Within r2SCAN, CrCo2Ir in Cmcm is found to have an energy above hull of 79 meV/atom, a cohesive energy of 5.06 eV/atom, a states at Fermi level of 0.58 per eV per atom, an unenhanced Sommerfeld coefficient of 5.48 mJ/(mol K²), a density of 12.37 g/cm³ and a formation energy with spin-orbit coupling of -0.046 eV/atom.
Ba2Pd3In4Sn in P-4m2 was studied in r2SCAN, where its energy above hull equals 61 meV/atom, its cohesive energy equals 3.55 eV/atom, its states at Fermi level equals 0.59 per eV per atom, its unenhanced Sommerfeld coefficient equals 13.9 mJ/(mol K²), its density equals 7.54 g/cm³ and its formation energy with spin-orbit coupling equals -0.624 eV/atom.
In the lab, Y5Sn3 (P63/mcm) shows a formation enthalpy of -582.4 kJ/mol, or -0.7545 eV/atom (calorimetry). Within r2SCAN, Y5Sn3 in P63/mcm is found to have an energy above hull of 0.0 meV/atom, a cohesive energy of 4.66 eV/atom, a states at Fermi level of 0.51 per eV per atom, an unenhanced Sommerfeld coefficient of 9.52 mJ/(mol K²), a density of 5.80 g/cm³ and a formation energy with spin-orbit coupling of -0.868 eV/atom.
Within r2SCAN, Ca2Ir in C2/m is found to have an energy above hull of 44 meV/atom, a cohesive energy of 4.09 eV/atom, a states at Fermi level of 0.28 per eV per atom, an unenhanced Sommerfeld coefficient of 2.01 mJ/(mol K²), a density of 5.83 g/cm³ and a formation energy with spin-orbit coupling of -0.306 eV/atom.
Experiment gives SrIrO3 (C2/c) a Sommerfeld coefficient of 7 mJ/(mol K²) (roughly, from the heat capacity, on a polycrystal). Within r2SCAN, 6H-SrIrO3 is found to have an energy above hull of 36 meV/atom, a cohesive energy of 5.30 eV/atom, a states at Fermi level of 0.40 per eV per atom, an unenhanced Sommerfeld coefficient of 4.75 mJ/(mol K²), a density of 8.57 g/cm³ and a formation energy with spin-orbit coupling of -1.841 eV/atom.
TiIr in Pm-3m was studied in r2SCAN, where its energy above hull equals 112 meV/atom, its cohesive energy equals 6.75 eV/atom, its states at Fermi level equals 0.96 per eV per atom, its unenhanced Sommerfeld coefficient equals 4.54 mJ/(mol K²), its density equals 13.3 g/cm³ and its formation energy with spin-orbit coupling equals -0.837 eV/atom.
Ba6PdCu in P-31c was studied in r2SCAN, where its energy above hull equals 30 meV/atom, its cohesive energy equals 2.68 eV/atom, its states at Fermi level equals 0.71 per eV per atom, its unenhanced Sommerfeld coefficient equals 13.44 mJ/(mol K²) and its density equals 3.98 g/cm³.
Pt3Cu2In in Cmmm was studied in r2SCAN, where its energy above hull equals 17 meV/atom, its cohesive energy equals 4.88 eV/atom, its states at Fermi level equals 0.32 per eV per atom, its unenhanced Sommerfeld coefficient equals 4.44 mJ/(mol K²), its density equals 15.55 g/cm³ and its formation energy with spin-orbit coupling equals -0.313 eV/atom.